Simulation summary

At the r2SCAN meta-GGA level, NaFeAs (P4/nmm, tetragonal) shows a K0 of 47 GPa. When it is measured, the bulk modulus is 52.3 GPa (powder, synchrotron X-ray diffraction below 2.1 GPa).